## NaW7O17(PO4)2 in P1
r2SCAN+U results
distance to the convex hull: 0.0 meV atom⁻¹
N(EF): 0.08 per eV per atom
bare electronic specific heat coefficient γ: 6.3 mJ/(mol K²)
calculated density: 6.23 g/cm3
density of states at the Fermi energy including spin-orbit interaction: 0.08 per eV per atom

## Zr5Pb3 in P6_3/mcm
r2SCAN results
distance to the convex hull: 0.0 meV atom⁻¹
cohesive energy: 4.99 eV atom⁻¹
N(EF): 0.55 per eV per atom
bare electronic specific heat coefficient γ: 10.40 mJ/(mol K²)
calculated density: 9.47 g/cm3
formation enthalpy with spin-orbit coupling: -0.390 eV atom⁻¹
experimental value: formation enthalpy -404 kJ/mol, or -0.524 eV per atom (by direct synthesis calorimetry)

## CeIrH3 in Cmcm
r2SCAN results
distance to the convex hull: 11 meV atom⁻¹
cohesive energy: 4.25 eV atom⁻¹
N(EF): 0.21 per eV per atom
bare electronic specific heat coefficient γ: 2.50 mJ/(mol K²)
calculated density: 9.94 g/cm3
formation enthalpy with spin-orbit coupling: -0.628 eV atom⁻¹

## Ca3Cu2Zn in P4/mmm
r2SCAN results
distance to the convex hull: 96 meV atom⁻¹
cohesive energy: 2.64 eV atom⁻¹
N(EF): 0.80 per eV per atom
bare electronic specific heat coefficient γ: 11.40 mJ/(mol K²)
calculated density: 3.79 g/cm3

## Y3Mg2In in P-3m1
r2SCAN results
distance to the convex hull: 0.0 meV atom⁻¹
cohesive energy: 3.35 eV atom⁻¹
N(EF): 0.79 per eV per atom
bare electronic specific heat coefficient γ: 11.16 mJ/(mol K²)
calculated density: 4.40 g/cm3

## La2Pd2Si in C2/c
r2SCAN results
distance to the convex hull: 66 meV atom⁻¹
cohesive energy: 5.01 eV atom⁻¹
N(EF): 0.31 per eV per atom
bare electronic specific heat coefficient γ: 3.65 mJ/(mol K²)
calculated density: 7.76 g/cm3

## Hf3Zr2Sn in Cmmm
r2SCAN results
distance to the convex hull: 91 meV atom⁻¹
cohesive energy: 5.81 eV atom⁻¹
N(EF): 0.66 per eV per atom
bare electronic specific heat coefficient γ: 9.36 mJ/(mol K²)
calculated density: 10.4 g/cm3
formation enthalpy with spin-orbit coupling: -0.195 eV atom⁻¹

## Sc2Ni3Ga5 in Cmc2_1
r2SCAN results
distance to the convex hull: 50 meV atom⁻¹
cohesive energy: 4.20 eV atom⁻¹
N(EF): 0.40 per eV per atom
bare electronic specific heat coefficient γ: 9.5 mJ/(mol K²)
calculated density: 6.85 g/cm3